First-principles data

Within HSE06, rhombohedral CaSb2Te4 (R-3m) is found to have a calculated Eg^dir of 0.78 eV.

L12 YPt3 (Pm-3m) was studied in r2SCAN, where its lowest optical phonon frequency at Γ (imaginary shown as negative) equals 118.3 cm⁻¹, its λe-ph equals 0.277 and its electronic mean free path ℓ at 300 K equals 11.40 nm.

ZnSe, doped with 10^17.05 cm⁻³ Li, grown at 720 °C with anion share 1 was studied in HSE (33% exact exchange), where its acceptor level measured from the valence-band edge equals 0.0820 eV.

chalcopyrite cadmium germanium phosphide (I-42d) was studied in HSE06, where its calculated band gap equals 1.7 eV. In experiments on it, the band gap is 1.8 eV.

Within r2SCAN, trigonal CsRbSeO3 (P-3m1) is found to have a net magnetization of 0.0 μ_B/atom.

Within r2SCAN, rhombohedral IrReO6 (R-3) is found to have a maximum local moment m_max of 0.75 μB, a magnetic polarization J of 0.24 T, a modulus of the electron spin polarization P(EF) of 76 % and a ferromagnetic stabilization energy relative to the lowest competing magnetic order of 39 meV per magnetic atom.

HgIBr (Cmc21) was studied in optB86b-vdW, where its cell volume per atom equals 36 Å³/atom.

tetragonal Ra2CoF6 (I4/mmm) was studied in r²SCAN+U, where its maximum local moment m_max equals 2.59 μB, its magnetic polarization J equals 0.00 T and its ferromagnetic stabilization energy relative to the lowest competing magnetic order equals -32 meV per magnetic atom.